According to r2SCAN+U, monoclinic CuZn3W4O16 [P2] has a Weiss constant θ of -1.7 K.
According to r²SCAN, MgMnCrS4 [C2/c] has a Weiss constant θ of 86 K.
At the r2SCAN+U+rVV10 level, triclinic MnC6O6N2H6S2F6 [P-1] shows a Weiss constant θ of -1.2 K.
At the r²SCAN level, Ba2RhRuO6 [C2/m] shows a Weiss constant θ of -87 K.
According to r²SCAN, monoclinic AgSeO3 [P21/m] has a Weiss constant θ of 135 K.
At the r2SCAN+U level, TlCu(SO4)2 [P-3] shows a Weiss constant θ of 69 K.
According to r2SCAN+U, orthorhombic Cu2OCl2 [Fddd] has a Weiss constant θ of -18 K.
According to r²SCAN, Ti4BiSb [I4mm] has a Weiss constant θ of -201 K.
At the r²SCAN level, monoclinic La3MgIn3 [C2/m] shows a Weiss constant θ of 30 K.
According to r²SCAN, monoclinic MgMn5Se6 [C2/m] has a Weiss constant θ of -304 K.
According to r2SCAN+U, Li2CoFeO4 [C2/c] has a Weiss constant θ of 121 K.
According to r²SCAN, cubic NaCu6InO8 [Pm-3] has a Weiss constant θ of -254 K.
At the r2SCAN+U level, tetragonal AcFe2PaO8 [I-4m2] shows a Weiss constant θ of -0.18 K.
At the r²SCAN level, Sr2LuRuO6 double perovskite shows a Weiss constant θ of -219 K. Measurements on Sr2LuRuO6 (P21/c) find a Curie-Weiss temperature of -353 K.
According to r²SCAN, β-Gd2B4O9 has a Weiss constant θ of -3.0 K.
At the r2SCAN+U level, BaGdCuO2(BO3) [P4bm] shows a Weiss constant θ of -13 K.
At the r2SCAN+rVV10 level, C10H9CuN3O6PV [P-1] shows a Weiss constant θ of 0.67 K.
At the r²SCAN level, rhombohedral NH4MnAs3S6 [R3] shows a Weiss constant θ of -17 K.
According to r2SCAN+U, monoclinic BaNi(SeO3)2 [C2/c] has a Weiss constant θ of 6.9 K.
At the r2SCAN+U+rVV10 level, monoclinic RbMgTiBr6 [C2/c] shows a Weiss constant θ of 0.036 K.
At the r2SCAN+U level, orthorhombic Sr4NiTaO8 [Cmmm] shows a Weiss constant θ of 22 K.
According to r2SCAN+U+rVV10, triclinic MoOSeCl7 [P-1] has a Weiss constant θ of -1.2 K.
According to r2SCAN+U+rVV10, monoclinic ZnMn2Cl6 [C2/c] has a Weiss constant θ of -37 K.
At the r²SCAN level, orthorhombic Pa2VO6 [Pnnm] shows a Weiss constant θ of 20 K.